With r2SCANh, we obtain for OsGe$_2$ (C2/m) an atomic volume of 15.5 A^3/atom. With r2SCAN, we obtain for Ti2TeS2 (P21/m) an atomic volume of 20.3 A^3/atom. Calculations on BaMg$_2$Ga$_4$Al (R-3m) with r2SCAN yield an atomic volume of 22.6 A^3/atom. With BLYP, we obtain for Zn$_4$Si (I4/m) an atomic volume of 16.8 A^3/atom. With SevenNet-0 (machine-learned potential), we obtain for HfV$_2$WN$_4$ (Pmm2) (remark: doubtful: it relaxed to a cell whose proportions differ from the given one's by over 8%) an atomic volume of 9.9 A^3/atom. Calculations on Na3LaY2Te6 (C2/m) with r2SCAN+rVV10 yield an atomic volume of 32.1 A^3/atom. Calculations on Ca3GeCl8 (R-3m) with r2SCAN+rVV10 yield an atomic volume of 26.8 A^3/atom. With r2SCAN, we obtain for Sr$_6$NiAu$_2$ (R-3) an atomic volume of 40.2 A^3/atom. Calculations on As$_3$Se$_2$ (R-3m) with BEEF-vdW yield an atomic volume of 24.0 A^3/atom. With r2SCAN, we obtain for WAlSe4 (Cmmm) an atomic volume of 22.5 A^3/atom. Calculations on FeZn (I4/mmm) with r2SCAN yield an atomic volume of 12.6 A^3/atom. With r2SCAN, we obtain for Sr$_2$NiSn$_3$ (Fmmm) an atomic volume of 29.3 A^3/atom. With optB88-vdW, we obtain for ordered PbSe$_{0.5}$Te$_{0.5}$ (Pmm2) (under uniaxial strain of +2.4% in the [010] direction) an atomic volume of 33.4 A^3/atom. With r2SCAN, we obtain for SrPd2Al3 (Cmcm) an atomic volume of 19.4 A^3/atom. Calculations on Ir$_3$CuAl$_6$ (P3m1) (under biaxial strain of -1% in the (0001) plane) with MACE-MPA-0 (machine-learned potential) yield an atomic volume of 15.5 A^3/atom. With WC, we obtain for NaRbKAs (F-43m) an atomic volume of 33.2 A^3/atom. Calculations on AgInUTe3 (Cmcm) with r2SCAN+rVV10 yield an atomic volume of 30.9 A^3/atom. Calculations on Mn$_2$ZrS$_4$ (P4$_1$22) with r2SCAN yield an atomic volume of 20.9 A^3/atom. Calculations on ordered BeS$_{0.5}$Se$_{0.5}$ (P-4m2) (pressurized to 8 GPa) with PBEsol yield an atomic volume of 14.4 A^3/atom. Calculations on BiVSiO$_6$ (P1) with r2SCAN+rVV10 yield an atomic volume of 12.7 A^3/atom. With r2SCAN, we obtain for RhPd (P3m1) an atomic volume of 14.3 A^3/atom. With r2SCAN, we obtain for AgSn$_5$Sb$_4$ (I4/mmm) an atomic volume of 28.0 A^3/atom. Calculations on BaNi$_2$As$_2$ (P-3m1) with AM05 yield an atomic volume of 20.0 A^3/atom. With rev-vdW-DF2, we obtain for SiHBr (P2$_1$/m) an atomic volume of 22.8 A^3/atom. Calculations on CaOsF$_6$ (R-3m) with HSE06 yield an atomic volume of 12.8 A^3/atom. With r2SCAN, we obtain for Sc3RuGa3 (C2/m) an atomic volume of 18.7 A^3/atom. Calculations on GaTeF (Pm) with r2SCAN+rVV10 yield an atomic volume of 22.8 A^3/atom. Calculations on hexagonal close-packed Zr with HSE06 yield an atomic volume of 23.5 A^3/atom. In the lab, Zr (P63/mmc) shows a volume of 23.28 Å³/atom (diffraction). With r2SCAN, we obtain for SrPdZrS$_3$ (P2$_1$/m) an atomic volume of 21.1 A^3/atom. With HSE06, we obtain for Sn$_2$Pb$_3$S$_3$Se$_2$ (R-3m) an atomic volume of 26.9 A^3/atom. Calculations on YIn$_2$BiTe$_4$ (P2/m) with PET-OMat-S (machine-learned potential) yield an atomic volume of 34.8 A^3/atom. Calculations on Ca$_3$Ta$_2$O$_8$ (R-3m) with HSE06 yield an atomic volume of 14.6 A^3/atom.